formula	space group	case	method	result	measured
NaZn2GaO4	I-42m	-	HSE06 hybrid DFT	calculated minimum direct energy gap 3.35 eV	-
InHfS2	R-3m	-	r²SCAN+rVV10	calculated density 6.39 g/cm^3; E_hull (compound itself excluded from the hull) 76 meV atom⁻¹; atomization energy per atom 5.15 eV/atom; DOS at the Fermi level 0.45 per eV per atom	-
BaGa2Se4	I-4, tetragonal	-	r²SCAN+rVV10	calculated E_gap 2.50 eV	-
B2 AuMg	-	-	PET-OMAD-S (machine-learned potential)	V/N 17.2 Å³ per atom	volume = 17.31 Å³/atom (diffraction)
AlN3ScY	P3m1, trigonal	-	DFT (PBEsol)	incompressibility 203 GPa	-
rock salt rubidium iodide	-	-	DFT-LDA	hole eff. mass (directional harmonic avg.) 0.890 m0; VRH shear modulus G 6.29 GPa; polycrystalline Young's modulus (Hill) 16.54 GPa; elastic tensor component C11 38.06 GPa; elastic tensor component C12 3.18 GPa; elastic tensor component C44 2.66 GPa	shear modulus = 5 GPa, Young's modulus = 13.04 GPa (NaCl structure, polycrystal, 298 K, Voigt-Reuss-Hill average of single-crystal constants, from single-crystal elastic constants), C11 = 25.8 GPa (on a single crystal), C12 = 3.4 GPa, C44 = 2.78 GPa (cubic, single crystal, 300 K)
stage-1 C6Li	-	(10-10) facet, 11.2 Å thick film	DFT (PBE)	γ_surf 3.67 J/m2	-
LaGaN2	I-42d	-	HSE06 hybrid DFT	calculated E_gap 3.05 eV	-
BeHfO3	Pnma	-	HSE06 hybrid DFT	calculated minimum direct energy gap 6.54 eV; calculated density 9.06 g/cm^3; E_hull (compound itself excluded from the hull) 268 meV atom⁻¹	-
sodium tetrafluoroaluminate	Cmcm, orthorhombic	-	HSE06 hybrid DFT	calculated E_gap 9.19 eV	-
MoO6Sc2	R3, rhombohedral	-	r²SCAN+rVV10	calculated density 4.16 g/cm^3; atomization energy per atom 6.55 eV/atom	-
ordered LiMg0.5Cd0.5	Fm-3m, cubic	-	r²SCAN, for the best-conducting or the mean polarisation	energy ħω_pl of the lowest plasma resonance (highest-conductivity or mean polarisation) 8.81 eV	-
CoMn2F6	P-1	-	r²SCAN+U	calculated density 4.12 g/cm^3; E_hull (compound itself excluded from the hull) 81 meV atom⁻¹	-
HfN3Ti2	I4/mmm, tetragonal	-	r2SCAN meta-GGA	lowest optical-branch frequency at the BZ center (negative for an imaginary mode) 162.5 cm-1	-
lithium zinc arsenide	P63mc, hexagonal	-	r2SCAN meta-GGA	modulus of rigidity 39 GPa; Young's modulus 97 GPa	-
As3Bi5Te3	R3m, rhombohedral	-	r²SCAN+rVV10	calculated E_gap 0.39 eV	-
O3-NaO2Rh	R-3m, rhombohedral	biaxially strained by +3% in the (11-20) plane	DFT (PBEsol)	calculated E_gap 0.98 eV	unstrained NaO2Rh (R-3m): band gap = 1.8 eV (298 K, UV-vis diffuse reflectance)
Ge2N2O	Cmc21, orthorhombic	-	r2SCAN meta-GGA	r2SCAN starting-point direct band gap 3.62 eV	-
K2NaSb	Cmcm, orthorhombic	-	HSE06 hybrid DFT	net magnetization 0.00 μB/atom	-
Cu	Fm-3m	at 12 GPa	r2SCAN meta-GGA	N(E) within ~0.2 eV of E_F 0.275 states/eV per atom; average Fermi velocity 11.61 10⁵ m/s; directionally averaged bare plasma frequency 9.538 eV; orientationally averaged ρλ figure of merit 6.304 10⁻¹⁶ Ω m²	Cu (Fm-3m) at ambient pressure: plasma energy = 9.3 eV (bulk, Drude parameter)
Al2PAs	P3m1	+2.4% biaxial strain in the (11-20) plane	DFT (PBEsol)	lowest optical-branch frequency at the BZ center (negative for an imaginary mode) 87.24 cm-1; directionally averaged lattice thermal conductivity κ_L at 300 K 42.72 W/(m K); κ_L (⊥ c, 300 K) 47.82 W/(m K); lattice contribution to the c-axis thermal conductivity at 300 K 32.51 W/(m K); orientation-averaged phonon thermal conductivity at 300 K for isotopically pure material 42.72 W/(m K)	-
B32 InNa	-	biaxially strained by +1.2% in the (001) plane	r2SCAN meta-GGA	V/N 24.9 Å³ per atom	unstrained InNa (Fd-3m): volume = 24.63 Å³/atom (diffraction)
N3Nb2Ti	P-6m2, hexagonal	-	DFT (PBEsol)	calculated density 7.421 g/cm^3; nearest-neighbor distance averaged over all atoms 2.179 Å; cell length a 2.917 Å; lattice constant c 8.375 Å; average Nb-site bond length (6 nearest neighbors) 2.199 Å	-
face-centered cubic aluminum	-	under 6 GPa pressure	DFT (PBEsol)	V/N 15.2 Å³ per atom	Al (Fm-3m) at ambient pressure: volume = 16.60 Å³/atom (diffraction)
ordered Cs0.5Rb0.5Te	P4/mmm, tetragonal	-	HSE06 hybrid DFT	calculated minimum direct energy gap 0.97 eV	-
LiPdZn2	Fm-3m, cubic	-	r2SCAN meta-GGA	calculated density 7.39 g/cm^3; E_hull (compound itself excluded from the hull) -24 meV atom⁻¹; atomization energy per atom 2.61 eV/atom; DOS at the Fermi level 0.30 per eV per atom	-
Co4MgY	F-43m, cubic	double counting: fixed, kelvin: 600	PBEsol+DMFT at 600 K with a fixed double counting	percentage of magnetic-ion-derived states at the poorer edge of the DMFT gap E_g, reported as 0 if E_g is zero or set by a wide band 0.0 %	-
CuSc4Te2	I4/mcm, tetragonal	-	DFT (PBE)	V/N 23.4 Å³ per atom	-
MgNi2Sb	Fm-3m, cubic	-	WC	calculated E_gap 0.00 eV	-
A15 RhV3	-	-	DFT-LDA	N(E) within ~0.2 eV of E_F 0.827 states/eV per atom	-
sulfur	P3121, trigonal	-	r²SCAN+D4	net magnetization 0.00 μB/atom	-
Co6MoTi	P-6m2, hexagonal	-	DFT (PBEsol)	incompressibility 269 GPa	-